DFT results

| formula | method | heat of formation [eV/atom] | experiment |
|---|---|---|---|
| Cu3Au-type Pd3Pb | AM05 | -0.30 | formation enthalpy = -118 kJ/mol (by direct synthesis calorimetry) |